Crystal; Space group; Case; Method; Remark; Result; expt.
tetragonal MgHgSn2P4; #82; free carriers (electrons); r²SCAN + SOC; -; "highest power factor over relaxation time (300 K) 3.8 ×10¹⁰ W/(m K² s); highest power factor over relaxation time (600 K) 14 ×10¹⁰ W/(m K² s); highest power factor over relaxation time (900 K) 30 ×10¹⁰ W/(m K² s)"; -
monoclinic SrCa3Ge2O8; #6; -; GGA-PBEsol; -; bulk modulus 132 GPa; -
trigonal CsRbTeF6; #143; biaxially strained by +1% in the (0001) plane, cell otherwise fixed; r²SCAN; -; "lowest optical phonon at the zone centre (negative if imaginary) 39.20 cm⁻¹; mean electronic relative permittivity 2.333; long-wavelength refractive index (mean over directions) 1.527; birefringence (extraordinary less ordinary index) -0.053"; -
orthorhombic Fe3Al2Si4; #63; neutral Fe vacancy defect (VFe), Fe-rich conditions; r²SCAN; -; defect formation energy 2.34 eV; -
tetragonal Fr2NiF5; #123; -; r²SCAN+U; -; net moment 0.00 μB/atom; -
monoclinic NdTb3S6; #11; -; r²SCAN shifted to the HSE06 gap; -; "refractive index at 589 nm (at 4° from a) 2.66; refractive index at 589 nm (along b) 2.69; refractive index at 589 nm (nearly perpendicular to the ab plane) 2.70"; -
Ba3CdTa2O9; P-3m1; (10-10) surface, ending in half a plane of BaCdO over 2 O, from the bulk band edges; r²SCAN; -; surface electron affinity 1.03 eV; -
Sc3FePd12; P4/mmm; -; r²SCAN; -; "states at the Fermi level per eV per atom of its element (Sc 3d) 0.35; states at the Fermi level per eV per atom of its element (Fe 3d) 0.41; states at the Fermi level per eV per atom of its element (Pd 4d) 0.45"; -
CuSi3; R-3m; -; r²SCAN; -; volume 17.6 Å³/atom; -
hexagonal Mg2PtGa3; #194; -; r²SCAN; -; "permittivity at 633 nm (ε1) -2.3; permittivity at 633 nm (ε2) 38"; -
tetragonal AuNi2Zn; #119; -; GGA-PBEsol; -; "lowest optical phonon at the zone centre (negative if imaginary) 129.6 cm⁻¹; resistivity from phonons at 300 K (in the basal plane) 8.126 μΩ cm; resistivity from phonons at 300 K (along c) 6.312 μΩ cm; electron-phonon coupling constant λ 0.120; electrons' mean free path at 300 K 13.74 nm"; -
monoclinic Na2MgNpSe4; #10; -; r²SCAN; -; "cohesive energy 3.85 eV/atom; density 5.25 g/cm³; formation energy with spin-orbit coupling -1.551 eV/atom"; -
2H-molybdenum ditelluride; -; -; DFT-LDA; -; volume 24.0 Å³/atom; volume = 24.96 Å³/atom (diffraction)
rhombohedral BiMg2RhO6; #146; -; r²SCAN; without LO-TO splitting; top optical phonon 583 cm-1; -
orthorhombic LaAu4Si2; #65; La 3d5/2 core-level photoemission; HSE; -; binding energy from the Fermi level 826.82 eV; -
TeO2 (110) [P41212] covered by TiAl (101) [P4/mmm], lattice match 3; -; -; r²SCAN+rVV10; this method failed a lab check: work of separation; work of separation 4.10 J/m²; -
orthorhombic La2Cu2Au3; #63; -; r²SCAN; -; volume 21.8 Å³/atom; -
monoclinic CuNbO3; #12; +1.5% axial strain in the [100] direction; r²SCAN; -; calculated band gap 1.24 eV; unstrained CuNbO3 (C2/m): band gap = 1.89 eV (powder, diffuse reflectance)
orthorhombic RbVOF3; #55; -; r²SCAN+U; -; "nearest neighbours (V–O) 1.60 Å; nearest neighbours (V–F) 1.88 Å; nearest neighbours (Rb–F) 2.84 Å"; -
orthorhombic Cs2CdI3Cl; #71; -; r²SCAN+rVV10; -; volume 42.4 Å³/atom; -
monoclinic C12H12CuN4O4; #15; -; r²SCAN+rVV10; -; "mean Bader charge (Cu) 1.19 e; mean Bader charge (C) 0.54 e; mean Bader charge (O) -1.24 e; mean Bader charge (N) -1.32 e; mean Bader charge (H) 0.21 e"; -
rhombohedral rhodium trifluoride; #167; F self-interstitial (F(i)); HSE; -; "transition level above valence band (0/-1) 1.54 eV; transition level below conduction band (0/-1) 1.60 eV"; -
Hf3Pd4Sb4; I-42m; -; r²SCAN; -; bulk modulus 115 GPa; -
hexagonal Ca3La3(BO3)5; #186; -; HSE; -; "calculated least direct gap 6.54 eV; calculated band gap with spin-orbit coupling 6.48 eV"; -